Calculations on Cd2SnSiP4 in I-4 with DFT (r2SCAN) yield a density of 4.41 g/cm³, an energy above competing phases of 4 meV/atom and a cohesive energy of 3.18 eV/atom.

Calculations on non-crystalline Ge50S31Sb19 with r²SCAN+rVV10 (remark: a learned potential made the glass) yield a density of 4.582 g/cm³, a Young's modulus of 44.175 GPa, a mean coordination of 3.193, a mean bond length of 2.489 Å and a formation energy of -0.027 eV/atom.

Calculations on antiperovskite Na3OI with DFT (r2SCAN) yield a density of 3.46 g/cm³, an energy above competing phases of -1 meV/atom and a cohesive energy of 2.89 eV/atom.

With DFT (r2SCAN), we obtain for HoRuGe in Pnma a density of 10.23 g/cm³, an energy above competing phases of 49 meV/atom and a states at Fermi level of 0.75 per eV per atom.

Calculations on CdNiO2 in R-3m with r²SCAN+U yield a density of 7.66 g/cm³ and an energy above competing phases of 68 meV/atom.

With DFT (r2SCAN), we obtain for Hf3Zr5O15 in P1 a density of 7.33 g/cm³ and a cohesive energy of 7.56 eV/atom.

With DFT (r2SCAN), we obtain for Ni2In-type SrF2 in P6_3/mmc (remark: elastically unstable) a density of 4.97 g/cm³. Experiment gives SrF2 (Fm-3m) a density of 4.24 g/cm³ (293 K).

With DFT (r2SCAN), we obtain for Cu2GaAlO4 in P2/m a density of 5.75 g/cm³, an energy above competing phases of 8 meV/atom and a cohesive energy of 5.09 eV/atom.

Calculations on LaCuSi in P6_3/mmc with DFT (PBEsol) yield a density of 6.16 g/cm³, an energy above competing phases of -19 meV/atom and a states at Fermi level of 0.37 per eV per atom.

Calculations on BiB2Se6 in P-1 with r²SCAN+rVV10 yield a density of 4.72 g/cm³, an energy above competing phases of 38 meV/atom and a cohesive energy of 3.68 eV/atom.

Calculations on ZnTi2GeS6 in Pnma with r²SCAN+rVV10 yield a density of 3.58 g/cm³, an energy above competing phases of 28 meV/atom, a cohesive energy of 4.54 eV/atom and a states at Fermi level of 0.07 per eV per atom.

Calculations on LiY7Ni7TiF40 in P1 with r²SCAN+U yield a density of 3.92 g/cm³ and an energy above competing phases of 84 meV/atom.

Calculations on TcAu2Tl5 in P3 with DFT (r2SCAN) yield a density of 12.00 g/cm³, an energy above competing phases of 63 meV/atom, a cohesive energy of 2.92 eV/atom and a states at Fermi level of 0.50 per eV per atom.

With DFT (r2SCAN), we obtain for K2PbSe2O8 in R-3m a density of 4.783 g/cm³, a mean distance to the nearest neighbour of 1.874 Å, a lattice constant a of 5.699 Å, a lattice constant c of 21.15 Å and a mean distance from the K site to its 10 nearest neighbours of 2.894 Å. When it is measured, a = 5.706, c = 21.134 Å (298 K, powder X-ray diffraction).

With r²SCAN+rVV10, we obtain for non-crystalline Hf0.36Sc0.26Zr0.23Al0.15O1.795 (remark: a learned potential made the glass) a density of 6.43 g/cm³.

With r²SCAN+U, we obtain for HfV2O6 in Pbcn a density of 6.81 g/cm³ and an energy above competing phases of 18 meV/atom.

Calculations on TaNbIn in I4mm with DFT (r2SCAN) yield a density of 11.18 g/cm³, a mean distance to the nearest neighbour of 2.867 Å, a lattice constant a of 3.493 Å, a lattice constant c of 9.462 Å and a mean distance from the In site to its 10 nearest neighbours of 3.007 Å.

With DFT (r2SCAN), we obtain for Rh2Pd3 in R-3m a density of 12.1 g/cm³.

Calculations on CuPt-ordered Ga0.5Al0.5As with r²SCAN+rVV10 yield a density of 4.53 g/cm³, an energy above competing phases of 3 meV/atom and a cohesive energy of 3.74 eV/atom.

Calculations on non-crystalline Ge49S12Se39 with r²SCAN+rVV10 (remark: a learned potential made the glass) yield a density of 4.492 g/cm³, a Young's modulus of 28.763 GPa, a mean coordination of 2.947, a mean bond length of 2.448 Å and a formation energy of -0.137 eV/atom.

Calculations on CeZn3 in Cmcm with DFT (r2SCAN) yield a density of 7.25 g/cm³.

With r²SCAN+rVV10, we obtain for Hg2TeO3 in Pma2 a density of 8.21 g/cm³. As measured, it has a density of 8.12 g/cm³ (magnolite, X-ray).

Calculations on Ta2B in I4/mcm with DFT (r2SCAN) yield a density of 15.20 g/cm³, an energy above competing phases of 33 meV/atom, a cohesive energy of 7.95 eV/atom and a states at Fermi level of 0.44 per eV per atom. Experimentally, Ta2B (I4/mcm) has a density of 15.18 g/cm³ (C16, tetragonal, calculated from the unit cell).

With r²SCAN+U, we obtain for NaFe(SeO3)2 in Pna2_1 a density of 4.00 g/cm³ and an energy above competing phases of -30 meV/atom.

With DFT (r2SCAN), we obtain for Tm2HfN3 in Immm a density of 12.06 g/cm³, an energy above competing phases of 10 meV/atom and a states at Fermi level of 0.17 per eV per atom.

With DFT (r2SCAN), we obtain for Lu(SeO3)F in P2_1/m a density of 5.56 g/cm³, an energy above competing phases of 2 meV/atom and a cohesive energy of 5.25 eV/atom.

With r²SCAN+rVV10, we obtain for non-crystalline Al0.59Si0.3La0.11O1.65 (remark: a learned potential made the glass) a density of 3.390 g/cm³, a Young's modulus of 105 GPa, a mean coordination of the cations of 4.65, a mean bond length of 1.888 Å and a formation energy of -3.21 eV/atom.

With DFT (r2SCAN), we obtain for Sr2AgScO4 in P4/mmm a density of 4.84 g/cm³, an energy above competing phases of 75 meV/atom and a cohesive energy of 5.42 eV/atom.

With DFT (r2SCAN), we obtain for Mg8Cu2AgIn3 in P4/mmm a density of 4.65 g/cm³, an energy above competing phases of 29 meV/atom, a cohesive energy of 2.36 eV/atom and a states at Fermi level of 0.33 per eV per atom.

With DFT (r2SCAN), we obtain for SrPdGe3 in I4mm a density of 6.616 g/cm³, a mean distance to the nearest neighbour of 2.677 Å, a lattice constant a of 4.498 Å, a lattice constant c of 10.22 Å and a mean distance from the Pd site to its 5 nearest neighbours of 2.513 Å. Experiment gives SrPdGe3 (I4mm) a = 4.468 Å (X-ray powder diffraction).

Calculations on Na2Ba2In in I4/mmm with DFT (r2SCAN) yield a density of 3.35 g/cm³, an energy above competing phases of 4 meV/atom, a cohesive energy of 1.98 eV/atom and a states at Fermi level of 0.72 per eV per atom.

Calculations on Nb5Cu in P4/mmm with DFT (PBEsol) yield a density of 8.83 g/cm³, an energy above competing phases of 53 meV/atom and a states at Fermi level of 1.00 per eV per atom.